formula, space group, system, functional, remark, result, experiment
ScRh3Ga2, P-3m1, -, DFT (r2SCAN), -, Sc-site Vzz 0.24 ×10²¹ V/m²; EFG asymmetry parameter η at the Sc site 0.00; absolute value of eQV_zz/h at the scandium nucleus 1.29 MHz; highest zero-field quadrupole resonance frequency of the Sc nuclei 0.276 MHz; Ga-site Vzz 0.22 ×10²¹ V/m²; EFG asymmetry parameter η at the Ga site 0.00, -
BaO, P6_3/mmc, -, DFT (r2SCAN), -, bandgap pressure coefficient αP -21.8 meV/GPa; calculated V(dE_g/dV) 1.63 eV; calculated volume deformation potential of the minimum direct band gap 1.27 eV; bulk modulus −V(∂P/∂V) 74.8 GPa, BaO (Fm-3m): bulk modulus = 75.4 GPa
La2YScO, P4/mmm, -, r2SCAN+rVV10, -, cell volume per atom 24.9 Å^3/atom, -
YCo2Ge2, I4/mmm, -, DFT (r2SCAN), -, largest local moment 0.92 μB; volume magnetization μ0M 0.00 T; magnitude of the spin polarisation of the Fermi-level density of states 0.00 %; ferromagnetic stabilization energy relative to the lowest competing magnetic order -30 meV per magnetic atom, -
LaInTe2, R3m, -2% uniaxial strain along [11-20], DFT (r2SCAN), -, lowest zone-centre optic mode frequency (negative when imaginary) 42.22 cm-1; average electronic part of the relative permittivity 9.603; orientationally averaged refractive index in the long-wavelength limit 3.099, -
CuIn3As2Se2, P-4m2, -, r2SCAN+rVV10, -, imaginary part of the dielectric constant due to interband transitions at 0.5 eV 3.2; imaginary part of the dielectric constant due to interband transitions at 0.75 eV 2.9; imaginary part of the dielectric constant due to interband transitions at 1 eV 2.9; imaginary part of the dielectric constant due to interband transitions at 1.25 eV 4.0; imaginary part of the dielectric constant due to interband transitions at 1.5 eV 4.8; imaginary part of the dielectric constant due to interband transitions at 2 eV 5.1, -
C13H12N4O, P2_1, -, r2SCAN+rVV10, -, O-site Vzz 12.9 ×10²¹ V/m²; EFG asymmetry parameter η at the O site 0.07; absolute value of eQV_zz/h at the oxygen nucleus 8.01 MHz; highest zero-field quadrupole resonance frequency of the O nuclei 2.40 MHz, -
SrY2O4, Pnma, -, DFT (r2SCAN), -, formation energy from the elements -3.63 eV/atom, -
gamma-In2Se3, P6_1, at 600 K, r2SCAN+rVV10, -, frequency at which the normalised accumulated lattice thermal conductivity reaches 50% 21 cm-1; frequency at which the normalised accumulated lattice thermal conductivity reaches 90% 37 cm-1, -
Y6C2NTe3, C2/m, -, DFT (r2SCAN), -, avg. Bader vol. (Y) 15.2 Å³; avg. Bader vol. (C) 22.3 Å³; avg. Bader vol. (N) 19.5 Å³; avg. Bader vol. (Te) 35.8 Å³, -
BaAg2, Imma, -, DFT (r2SCAN), -, calculated band gap Eg 0.00 eV, -
Ag2PdCr2O6, C2/m, -, r2SCAN+U, -, "m*_DOS (electrons) 2.0 m_0; conduction band effective density of states Nc at 300 K 7.2e+19 per cm³; energy offset of the next same-spin conduction band 0.42 eV; hole effective mass 3.2 m_0; m*_DOS,h 3.2 m_0; Nv at 300 K 1.5e+20 per cm³", -
Sr2ZnSbN, P2_1/m, n-type conduction, HSE06+SOC, -, Seebeck coefficient S at T = 300 K and doping concentration 1e+18 cm⁻³ -579 μV K⁻¹; Seebeck coefficient S at T = 300 K and doping concentration 1e+19 cm⁻³ -382 μV K⁻¹; Seebeck coefficient S at T = 300 K and doping concentration 1e+20 cm⁻³ -193 μV K⁻¹; Seebeck coefficient S at T = 300 K and doping concentration 1e+21 cm⁻³ -54 μV K⁻¹, -
La3Pt2Ge4, C2/m, "(010) surface, 6.5 Å film", DFT (r2SCAN), -, D(E) averaged from about 0.2 eV below to about 0.2 eV above EF 0.587 states/eV per atom, -
Sc4InSbN2, P-6m2, -, DFT (r2SCAN), -, absolute value of eQV_zz/h at the antimony nucleus 402 MHz; highest zero-field quadrupole resonance frequency of the Sb nuclei 121 MHz; N-site Vzz 0.15 ×10²¹ V/m²; EFG asymmetry parameter η at the N site 0.00; absolute value of eQV_zz/h at the nitrogen nucleus 0.074 MHz; highest zero-field quadrupole resonance frequency of the N nuclei 0.056 MHz, -
H3OI, R3m, -, DFT (LDA), doubtful: it relaxed to a cell whose proportions differ from the given one's by over 8%, cell volume per atom 14.7 Å^3/atom, -